TaS2 [R3m], layer: kind 2 of 2
functional: r²SCAN+rVV10
E_exf: 24.3 meV Å⁻²
E_exfol/atom: 78 meV per atom
density of states D(EF) of the free-standing layer: 0.58 per eV per atom
monolayer work function: 5.94 eV
M_tot (monolayer): 0.70 μB per formula unit

ordered CdS0.75Te0.25 [R3m, no. 160]
functional: PET-OMAD-S (machine-learned potential)
softest optical mode frequency at q = 0 (negative if unstable): 26.43 cm^-1

Ag3 Sb1 Sn1 [P21/m, no. 11]
functional: r²SCAN
tin electric field gradient (Vzz): 6.38 ×10²¹ V/m²
Sn-site field-gradient asymmetry parameter: 0.55
antimony electric field gradient (Vzz): 6.75 ×10²¹ V/m²
Sb-site field-gradient asymmetry parameter: 0.63
Sb quadrupolar coupling constant CQ (absolute value): 88.7 MHz
highest NQR transition frequency for Sb: 25.0 MHz

Mo/GaAs (110)
functional: r²SCAN with HSE06 band edges
remark: this method failed a lab check: a barrier's change between two contacts on one III–V crystal; this method failed a lab check: a barrier's change between two nitrides or other such compounds on Si or Ge
φBn: 0.43 eV
φBp: 0.79 eV
expt.: Mo on GaAs: Schottky barrier for electrons = 1.04 eV (300 K, n-type, highest reported value), Schottky barrier for holes = 0.575 eV (p++ heavily doped)

BaCaTi2N4 [P4mm]
functional: r²SCAN
ε(0): 52

Ge2 Pd6 S1 [P-62m, no. 189]
functional: r²SCAN
real permittivity ε′ at 633 nm: -5.5
absorptive part ε2 of the complex permittivity for 633 nm light: 24

C2 O2 Rb1 [C2/m, no. 12]
functional: r²SCAN
second-order elastic constant C11: 28.9 GPa
second-order elastic constant C12: 10.4 GPa
second-order elastic constant C13: 19.1 GPa
second-order elastic constant C22: 61.3 GPa
second-order elastic constant C23: 26.3 GPa
second-order elastic constant C33: 31.8 GPa

HfPdNi [I4mm], (110) surface, 11.6 Å film
functional: mBEEF
theoretical E_gap: 0.0 eV

Co1 Mn6 Ni1 P8 [Cm, no. 8]
functional: PBEsol
D_calc: 6.495 g/cm³
nearest-neighbor distance averaged over all atoms: 2.231 angstrom
cell length a: 10.43 angstrom
unit cell dimension b: 5.880 angstrom
unit-cell parameter c: 7.794 angstrom
conventional unit cell angle β: 132.0 deg

CaAu2Al3 [C2/m]
functional: r²SCAN
maximum ρλ over the transport axes: 21.2 ×10⁻¹⁶ Ω m²

Be2 C2 Si1 [P-4m2, no. 115]
functional: r²SCAN
bulk modulus: 216 GPa

GaN covered by a-Ta0.7Sc0.3O2.2
functional: dielectric-dependent PBE0
remark: a learned potential made the glass
theoretical insulator band gap: 5.829 eV

CoNi3Rh [C2/c]
functional: r²SCAN
Co atomic magnetic moment μ(Co): 2.09 μB

O8 Si1 Sn6 [F-43m, no. 216], at 7.5 GPa
functional: MS0
theoretical E_gap: 0.5 eV

Cu1 Er3 S7 Sn1 [P63, no. 173], substitutional vanadium impurity at the Sn site
functional: DD-RSH-CAM
remark: 4f levels left out
donor ionization energy (+/0): 2.83 eV
(0/−) CTL below the CBM: 1.96 eV
(−/3−) CTL above the VBM: 2.57 eV

P1 Rh1 Ti1 [P-62m, no. 189]
functional: SevenNet-l3i5 (machine-learned potential)
remark: without LO-TO splitting
maximum zone-center phonon frequency (no LO-TO splitting): 307 cm^-1

Co1 Cu5 Pt1 [Cm, no. 8], +2% biaxial strain in the (001) plane
functional: PET-OMat-S (machine-learned potential)
volume: 13 Å³ per atom

P41212 TeO2(101) on Pn-3m SiC2N4(100)
functional: r²SCAN+rVV10
shortest film–substrate distance: 1.63 angstrom

Ba2 Cd1 O3 [I4/mmm, no. 139], on the lattice of Sr2CdO3
functional: SevenNet-l3i5 (machine-learned potential)
bulk modulus: 133 GPa

Cr9 W4 [R-3m, no. 166], -1.6% biaxial strain in the (0001) plane
functional: r²SCAN
remark: doubtful
E_strained − E_unstrained: 11.47 meV per atom

Li2SrSiO4 (lithium strontium orthosilicate) [P3121, no. 152]
functional: r²SCAN
nearest-neighbour Si–O distance: 1.64 angstrom
nearest-neighbour Li–O distance: 1.94 angstrom
nearest-neighbour Sr–O distance: 2.55 angstrom

C15H12ClNO2 [C2, no. 5]
functional: r²SCAN+rVV10
B/G: 2.52
vl: 3.52 km/s
sound velocity vT (shear mode): 1.79 km/s
Debye velocity: 2.01 km/s
Debye characteristic temperature: 277 K
κL,min: 0.85 W/mK

Ca2 Cu4 Ga1 Si3 [P4mm, no. 99]
functional: r²SCAN
second-order elastic constant C11: 173 GPa
second-order elastic constant C12: 35.1 GPa
second-order elastic constant C13: 69.2 GPa
second-order elastic constant C33: 160 GPa
second-order elastic constant C44: 53.0 GPa
second-order elastic constant C66: 39.5 GPa

Heusler Ru2TaAl
functional: r²SCAN
Im ε_inter at ħω = 3 eV: 25
Im ε_inter at ħω = 5 eV: 12

SbS [P-3m1]
functional: r²SCAN with spin–orbit coupling
remark: The undoped crystal's own electrons and holes change the coefficient by 10 μV/K or more up to 10²⁰ per cm³ at 300 K, up to 10²⁰ at 600 K and up to 10²⁰ at 900 K, and the second set's often at heavier doping and lower temperature too. Those values, of which some even have their sign reversed, hang on the gap, and on giving electrons and holes the same relaxation time. r2SCAN usually makes a gap too narrow. HSE06 gives these bands a gap of 0.05 eV
ratio of a-axis electrical conductivity to relaxation time at 300 K without doping: 8.7 ×10¹⁸ per Ω m s
ratio of a-axis electrical conductivity to relaxation time at 600 K without doping: 13 ×10¹⁸ per Ω m s
ratio of a-axis electrical conductivity to relaxation time at 900 K without doping: 16 ×10¹⁸ per Ω m s

Sr5Ti2N6 [C2/c], interstitial N, in the growth that favours it most
functional: r²SCAN with HSE06 band edges
ΔHf (EF = E_VBM + Eg/2): 1.32 eV

Lu5Sn3 [P63/mcm]
functional: r²SCAN+D3
E_form: -0.8 eV atom⁻¹

HgCr2S4 (mercury chromium sulfide) [Fd-3m, no. 227], on the r2SCAN structure
functional: r²SCANh
theoretical E_gap: 1.0 eV
expt.: optical gap = 1.4 eV (optical absorption edge)

Ga2 La3 Zn9 [Immm, no. 71]
functional: r²SCAN
CIELAB lightness L*: 84
a* (CIELAB colour): 0.00
CIELAB b*: 0.00
chroma in the CIE L*a*b* colour space: 0.00

CuRh5Al9 [R3], at 3 GPa
functional: PBEsol
volume: 15 Å³ per atom

film of cubic NiAl (110) on cubic Tl2PtCl6 (110)
functional: r²SCAN+rVV10 with HSE06 band edges
remark: this method failed a lab check: a barrier's change between two metals on one substrate
φBn: 0.82 eV
φBp: 1.74 eV

In1 P2 W17 [P4/mmm, no. 123]
functional: r²SCAN
D_calc: 16.47 g/cm³
decomposition energy (negative if stable): 76 meV per atom
atomization energy per atom: 7.24 eV atom⁻¹
N(EF): 0.47 per eV per atom